Crystal; Space group; System; Functional; Volume [Å³ per atom]; experimental value
Ga2Sn2O3; P1; -; r2SCAN+rVV10; 15.2; -
BeSe2Zn; Pna2_1; P = 3 GPa; r²SCAN; 19.0; -
Re3Ta5; P4/mmm; -; GGA-PBEsol; 16.3; -
AsF5; P63/mmc; -; r2SCAN+D4; 14.2; volume 15.42 Å³/atom (diffraction)
AlBi2BrS4; C2/m; -; r2SCAN+rVV10; 23.7; -
Sr6Lu2Al4O15; C2; -; r²SCAN; 14.1; -
CdGa4P4Se; R3m; -; r2SCAN+D3(BJ); 21.4; -
B5HHf3Hg; P-3m1; -; r²SCAN; 11.2; -
Al2CoFe4; R-3m; -; MACE-MPA-0 (machine-learned potential); 11.9; -
GaHfIrPd; I-4m2; -; r²SCAN; 15.8; -
CuNiS4Sn; Imma; -; r²SCAN; 18.3; -
AgGa6Pt; P-6m2; -; HSE; 17.6; -